{"formula": "trigonal Li2BaSrBi2(11-20)", "sg": "P-3m1", "case": "7.4 Å film", "xc": "HSE12s", "calculated lowest direct bandgap [eV]": 0.856}
{"formula": "hexagonal Mn3RhH", "sg": "P63/mmc", "xc": "DFT (r2SCAN)", "shear modulus [GPa]": 58, "modulus of elasticity [GPa]": 149}
{"formula": "rhombohedral LaMgPdAg", "sg": "R3m", "xc": "DFT (r2SCAN)", "calculated energy gap [eV]": 0.00}
{"formula": "monoclinic Na2NpHfN4", "sg": "P2/m", "xc": "DFT (r2SCAN)", "hole effective mass at 15° from [10−1] [m0]": 1.4, "hole effective mass at 12° from [101] [m0]": 3.3, "effective hole mass parallel to b [m0]": 4.2}
{"formula": "monoclinic TaOCl2Br", "sg": "C2/m", "xc": "HSE06+D3(BJ)", "calculated energy gap [eV]": 3.83}
{"formula": "tetragonal PtCuAgAu", "sg": "P4mm", "xc": "DFT (r2SCAN)", "average imaginary part of the interband relative permittivity (800–2500 nm)": 33}
{"formula": "CaF2", "sg": "P4/nmm", "measured": "CaF2 (Fm-3m): Young's modulus = 103 GPa; CaF2 (fluorite, Fm-3m): shear modulus = 42.5 GPa", "xc": "DFT (r2SCAN)", "shear modulus [GPa]": 21, "modulus of elasticity [GPa]": 58}
{"formula": "rhombohedral LiAlSe2 (lithium aluminum selenide)", "sg": "R-3m", "measured": "LiAlSe2 (Pna21): band gap = 3.6 eV (powder, optical band gap)", "xc": "BEEF-vdW", "calculated energy gap [eV]": 1.57}
{"formula": "cubic CaPd3S4", "sg": "Pm-3n", "case": "neutral Vac_Pd, 32-atom cell, from the pure elements", "xc": "LAK", "remark": "doubtful: it includes the strain energy of another functional's geometry", "formation energy [eV]": 2.61}
{"formula": "rhombohedral Sc8C3O", "sg": "R-3m", "case": "neutral Vac_Sc (next to 2 C and 1 O), 48-atom cell, from the pure elements", "xc": "DFT (r2SCAN)", "formation energy [eV]": 3.17}
{"formula": "tetragonal NbAu3", "sg": "P4/mmm", "xc": "DFT (r2SCAN)", "unscreened free-carrier plasma energy ħω_p [eV]": 6.29, "lowest of the three principal unscreened plasma energies [eV]": 4.51, "lowest plasmon energy [eV]": 11.54, "plasmonic figure of merit −ε′/ε″ at 633 nm": 0.44, "solar absorptance of an opaque sample [%]": 34, "visible transmittance T_vis at a film thickness of 10 nm [%]": 29}
{"formula": "Pb2Mn2S3Te", "sg": "Pm", "xc": "PBEsol+DMFT", "max. long-lived d moment (PM state) [Bohr magnetons]": 4.734, "maximum equal-time d-shell moment [Bohr magnetons]": 4.763}